Computed values

With r²SCAN-L, we obtain for ZrNbSiC (P-6m2) a ΔEf of -0.69 eV per atom.

Calculations on Na4HgP2 (R-3m) with r²SCAN+rVV10 yield a constant-volume specific heat capacity at 298 K of 0.464 J g⁻¹ K⁻¹.

With r2SCAN, we obtain for NaCaBe2(BO3)2F (Cc, No. 9) (remark: signs depend on the cell's orientation) a piezoelectric coefficient d31 of 0.9 pC/N, a piezoelectric coefficient d32 of -0.9 pC/N, a piezoelectric coefficient d33 of 0.2 pC/N and a piezoelectric coefficient d35 of 6.8 pC/N.

With r²SCAN+U, we obtain for Co2ZrGe4O12 (P4/nbm, No. 125) an energy above the convex hull of 0.0 meV per atom and a mass per unit volume of 5.22 g/cc.

With r2SCAN, we obtain for the copper aluminum silicide Cu8Al2Si (C2/m, No. 12) a zz component of the Al electric-field-gradient tensor in its principal axis system of 0.28 ×10²¹ V/m², a ηQ(Al) of 0.56, a modulus of the aluminum nuclear quadrupole coupling e²Qq/h of 1.00 MHz, a highest NQR transition frequency for Al of 0.285 MHz, a zz component of the Si electric-field-gradient tensor in its principal axis system of -0.68 ×10²¹ V/m² and a ηQ(Si) of 0.69.

With BEEF-vdW, we obtain for the titanium lead oxide Ti8PbO9 (R3m, No. 160) (far pair) an electronic DOS in a window of about ±0.4 eV centered on the Fermi energy of 0.359 states/eV per atom.

With r²SCAN shifted to the HSE06 gap, we obtain for Cs2Sb4O11 (C2/m, No. 12) a photon energy at which the direct absorption coefficient reaches 1 μm⁻¹ of 4.38 eV, a calculated absorption threshold measured from the band-gap energy of 0.58 eV, a photon energy at which the direct absorption coefficient reaches 10 μm⁻¹ of 5.03 eV, a direct-transition absorption coefficient α(589 nm) of 0.00 per μm and a photovoltaic efficiency limit of a 0.5 μm film from direct optical transitions of 0.0 %.

Calculations on the half-Heusler MnCuSb (110) surface (terminated by MnCuSb over MnCuSb) with r2SCAN yield a displacement of surface copper atoms away from the middle of the slab of -0.12 Å, a displacement of surface antimony atoms away from the middle of the slab of 0.12 Å and a displacement of surface manganese atoms away from the middle of the slab of -0.16 Å.

With vdW-DF3-opt2, we obtain for Rh3Al (P4/mbm) (on the lattice of Pd3Al) an electronic DOS in a window of about ±0.4 eV centered on the Fermi energy of 1.009 states/eV per atom.

With r2SCAN, we obtain for a neutral Al-on-In antisite defect (AlIn) (site 2 of 5) in indium aluminum arsenide In7AlAs8 (Pmm2, No. 25) (32-atom cell) a mean radial shift ⟨Δr⟩ of the defect's first neighbours (negative if inward) of -0.138 Å and a maximum host-atom displacement of 0.142 Å.

With r2SCAN, we obtain for intermetallic Ag5Al2 (C2/c, No. 15) a modulus of rigidity of 32.4 GPa, a Young's modulus (Y) of 88.5 GPa, a lateral contraction ratio ν of 0.36, a mass per unit volume of 8.48 g/cc, a modulus of hydrostatic compression of 108 GPa and an A^U of 0.38.

Calculations on a neutral Cl vacancy in GdBi2O4Cl (P4/mmm) (Cl-rich) with r2SCAN yield an E_form of 3.00 eV.

With Boltzmann equation in the hybrid HSE06, we obtain for the calcium hafnium oxide Ca2HfO4 (Pbam, No. 55) (temperature: 300) a HSE06-BTE ⟨κl⟩ at room temperature of 8.62 W m-1 K-1, a κL along the lowest-κ direction at room temperature (HSE06, BTE) of 5.68 W m-1 K-1, an anisotropy factor κ_lat(max)/κ_lat(min) at room temperature from the BTE with the HSE06 hybrid functional of 2.46, a mean relative phonon linewidth at room temperature (BTE, HSE06) of 2.03 % and a relative weight of the Wigner coherence term in κ_lat at room temperature (BTE with the HSE06 hybrid functional) of 4.63 %.

With r2SCAN, we obtain for CsCl-type ScZn a volume of 18.5 Å³/atom. Measurements on it find a volume of 18.80 Å³/atom (diffraction).

With r2SCAN, we obtain for Os5Al3 (P4/mmm) a magnetization M of 0.00 μB/atom.

With SCAN+rVV10, we obtain for the intermetallic CoNiCuAl (110) surface (F-43m, No. 216) (7.9 Å film) (remark: doubtful: it includes the strain energy of another functional's geometry) a surface energy γ of 1.94 J/m2.

Calculations on Pu(NO2)3 (R3m, No. 160) with r²SCAN+U yield a ΔEf of -1.02 eV per atom.

With HSE06, we obtain for a N-for-O substitution (NO) in Ba4Nb2TeO12 (R3m, No. 160) (site 9b at 0.17 0.83 0.33) a (+3/+2) CTL above the VBM of 0.21 eV, a (+3/+2) CTL below the CBM of 4.22 eV, a (+2/0) CTL above the VBM of 1.33 eV, a (+2/0) CTL below the CBM of 3.10 eV, an acceptor ionization energy (0/−1) of 1.52 eV and a (0/−1) CTL below the CBM of 2.91 eV.

With r²SCAN+rVV10, we obtain for the copper indium chloride CuInCl4 (P-42c, No. 112) a ΔEf of -1.11 eV per atom.

Calculations on C5H8AgBrN2 (C2/m, No. 12) with r²SCAN+rVV10 yield an energy separation between the two highest valence bands of 0.75 eV.

Calculations on intermetallic Mn3FeNi12 (Im-3m, No. 229) with PBEsol+DMFT yield a largest long-lived d-shell local moment in the paramagnetic state of 3.366 Bohr magnetons and a largest equal-time local magnetic moment of any d shell of 3.561 Bohr magnetons.

Calculations on a Cl-for-S substitution (ClS) in magnesium cadmium sulfide Mg3CdS4 (P-43m, No. 215) (1 in 16) with LDA yield a substitution energy of 0.97 eV.

Calculations on the scandium oxide Sc2O (I4_1/amd, No. 141) with r2SCAN yield an electron-phonon coupling parameter λep of 0.27, a share of the total EPC constant due to the three lowest-frequency phonon branches of 24 %, a superconducting transition temperature of 0.00 K, an anisotropic Tc of 0.00 K, a phonon-enhanced Sommerfeld coefficient of 3.3 mJ/(K² mol of formula units) and a total density of states at EF (spin up + spin down) of 0.37 per eV per atom.

With r²SCAN+SOC, we obtain for SrYAgTe2Se (Cmcm, No. 63) (remark: The undoped crystal's own electrons and holes change the coefficient by 10 μV/K or more up to 10¹⁸ per cm³ at 900 K, and the second set's often at heavier doping and lower temperature too. Those values hang on the gap, and on giving electrons and holes the same relaxation time. r2SCAN usually makes a gap too narrow. HSE06 gives these bands a gap of 1.37 eV) a 600 K thermoelectric power (TEP) without doping of 23 μV K⁻¹ and a 900 K thermoelectric power (TEP) without doping of -9 μV K⁻¹.

Calculations on interstitial Ag in Ca4Bi2O (I4/mmm) with the study of a defect (r²SCAN+rVV10, against HSE06's band edges) yield a formation energy of the defect with the Fermi level at mid-gap, under growth conditions that favour it of 0.86 eV and an energy to form the interstitial from its elemental reservoir at a mid-gap Fermi level of 0.86 eV.

With r²SCAN+SOC, we obtain for Zr3MoCN3 (Amm2) an electronic DOS in a window of about ±0.2 eV centered on the Fermi energy of 0.328 states/eV per atom.

With r2SCAN, we obtain for intermetallic Ca5CuAg4 (P4/mmm, No. 123) a plasma energy ħω_p of 6.05 eV, an rms electron group velocity at EF of 6.65 ×10⁵ m/s, a ρ0 × λ of 10.2 ×10⁻¹⁶ Ω m², a min. plasma freq. of 6.00 eV, a largest intraband plasma frequency of 6.15 eV and a resistivity–mean free path product along the best axis of 10.1 ×10⁻¹⁶ Ω m².

Calculations on the cesium hafnium tantalum telluride Cs2Hf11TaTe8 (Cmmm, No. 65) with r²SCAN+rVV10 yield a ΔEf of -0.74 eV per atom.

With r²SCAN+rVV10, we obtain for Sr3SnN (C2/m) an avg. Bader charge (Sr) of 1.31 e, an avg. Bader charge (Sn) of -1.98 e and an avg. Bader charge (N) of -1.95 e.

With r2SCAN, we obtain for intermetallic Pd4CuAl (C2/m, No. 12) an elastic tensor component C46 of 7.9 GPa.

With r²SCAN+rVV10 shifted to the HSE06 gap, we obtain for the magnesium antimonide Mg3Sb2 (C2/m, No. 12) a n∞ of 3.32, an electronic dielectric constant of 11.0, an index of refraction at 589 nm of 4.24, a long-wavelength birefringence of 0.218, a refractive-index anisotropy at 589 nm of 0.514 and a photon energy at which the direct absorption coefficient reaches 1 μm⁻¹ of 1.64 eV.

With r²SCAN with HSE06 band edges, we obtain for an O vacancy defect (VO) in strontium molybdenum oxide SrMoO4 (P2_1/c, No. 14) (site 4e at 0.12 0.65 0.61) a number of unpaired electrons per defect of charge +2 of 0.00, a number of unpaired electrons per defect of charge +1 of 1, a number of unpaired electrons per defect of charge 0 of 0.00 and a number of unpaired electrons per defect of charge -1 of 1.